DFT results

Within r²SCAN, hexagonal NiCu3 [#187] is found to have an electronic density of states at the Fermi level N(E_F) of 0.45 per eV per atom.
monoclinic Sr5CaBi4 [#12] was studied in r2SCAN+rVV10 (remark: metallic, and in good metals electrons carry most of the heat), where its Pugh ratio (K/G) equals 2.26, its v_l equals 2.79 km/s, its transverse sound velocity equals 1.47 km/s, its average sound velocity equals 1.65 km/s, its characteristic Debye temperature Θ equals 144 K and its κ_L,min equals 0.27 W m-1 K-1.
cubic rubidium hexaiodostannate(IV) [#225] was studied in r2SCAN+rVV10, where its shortest Sn–I bond length equals 2.86 angstrom and its shortest Rb–I bond length equals 4.07 angstrom.
Within r2SCAN and r2SCAN+rVV10, trigonal Sc2CF2 [#164] is found to have a max. polar LO freq. of 704 cm-1.
monoclinic Sr2NiPtO6 [#12] was studied in r2SCAN+U, where its average volume per atom equals 12.2 Å^3/atom.
amorphous 69.5SnO2–19.8Ga2O3–10.8GeO2 (mol%) was studied in r2SCAN+rVV10 (remark: a learned potential made the glass), where its mass density ρ_m equals 6.004 g/cc, its Young's modulus equals 121.245 GPa, its average coordination number of the cations equals 5.403, its average bond length equals 2.002 angstrom and its ΔE_form equals -1.802 eV atom⁻¹.
orthorhombic Ba2CoAuN2 [#47] (cell parameters taken from Ba2CoCuN2) was studied in GGA-PBEsol, where its mean nearest-neighbour distance equals 2.112 angstrom and its mean distance d_avg of the 2 nearest atoms from the Au site equals 1.857 angstrom.
cubic MgNbAl4 [#216] was studied in r²SCAN, where its K_0 equals 110 GPa.
Within r²SCAN, As_{Ge} in tetragonal BaAuAl2Ge [#107] (1 in every 5 substituted) is found to have an electronic density of states near the Fermi level (within about 0.4 eV) of 0.297 states/eV per atom.
Within r²SCAN, orthorhombic CrRh4Al3 [#47] is found to have an electronic density of states at the Fermi level N(E_F) of 0.49 per eV per atom.
Within r²SCAN, triclinic Ti6PdN [#2] is found to have an EFG V_zz (N) of -1.04 ×10²¹ V/m², an EFG asymmetry (N) of 0.64, a modulus of the nitrogen nuclear quadrupole coupling e²Qq/h of 0.513 MHz and a highest N NQR frequency of 0.467 MHz.
Within HSE06 with spin-orbit coupling where it matters, at 300 K, tetragonal Cu4CdZnSn2S8 [#111] is found to have a m*_DOS,h (HSE06) of 1.55 mₑ.
Within HSE12, rhombohedral Hf2AlC [#160] is found to have a lowest zone-centre optic mode frequency (negative when imaginary) of 141.6 cm-1.
Within r2SCAN+rVV10 with HSE06 band edges, V_{O} in anti-Ruddlesden-Popper Ca4Sb2O (growth conditions most conducive to defect formation) (remark: further charges may be stable) is found to have a formation energy (charge +2, Fermi level at VBM) of -0.68 eV, a formation energy (charge +1, Fermi level at VBM) of -0.88 eV and a formation energy (charge 0, Fermi level at VBM) of 0.12 eV.
Within r2SCAN+rVV10, an Ag(111) contact to single-layer WSi2N4 is found to have an unrelaxed work of adhesion of 0.456 J m⁻², an interlayer spacing at the contact of 3.074 angstrom, a WF of the contact of 4.552 eV and a change in vacuum level upon adsorption of the 2D material of -1.102 eV.
Within BEEF-vdW, monoclinic Sn2PbTe3 [#15] is found to have an average volume per atom of 34.9 Å^3/atom.
orthorhombic BaZnOS(001) on a cubic Si(111) substrate was studied in r2SCAN+rVV10, where its shortest interfacial contact distance equals 2.15 angstrom.
N_{O} in monoclinic calcium dioxide [#15] was studied in r2SCAN with HSE06 band edges, where its emission FWHM at room temperature for hole capture in charge state -1 equals 0.73 eV.
ZnC2N2S2 [C2/m] was studied in rVV10, where its average volume per atom equals 17.3 Å^3/atom.
V_{O} in triclinic K3Ge(OH)S3·H2O [#2] (Wyckoff position 2i (0.46, 0.51, 0.21)) was studied in HSE (remark: further charges may be stable), where its (0/2+) transition level above the valence band equals 1.28 eV and its (0/2+) transition level below the conduction band equals 2.99 eV.
Within GGA-PBEsol, orthorhombic plumbic oxide [#62] (uniaxial [010] strain of +2%) is found to have an average volume per atom of 13.5 Å^3/atom. Experimentally, unstrained PbO2 (P42/mnm) has a volume of 13.88 Å³/atom (diffraction).
Within r²SCAN, half-Heusler LiCdP [#216] is found to have an elastic shear modulus of 40 GPa and a Young's modulus of 98 GPa.
In2AlAs3 [P63mc] was studied in GGA-PBEsol, where its lowest zone-centre optic mode frequency (negative when imaginary) equals 28.84 cm-1, its average lattice thermal conductivity at room temperature equals 14.25 W m-1 K-1, its in-plane (⊥ c) lattice thermal conductivity at room temperature equals 16.13 W m-1 K-1, its κ_ph ∥ c at room temperature equals 10.49 W m-1 K-1 and its lattice thermal conductivity (κ_xx + κ_yy + κ_zz)/3 at room temperature with one isotope per element equals 14.27 W m-1 K-1.
tetragonal Cd2SnSiBi4 [#82] was studied in rSCAN (remark: doubtful: it includes the strain energy of another functional's geometry), where its formation energy equals 0.13 eV atom⁻¹.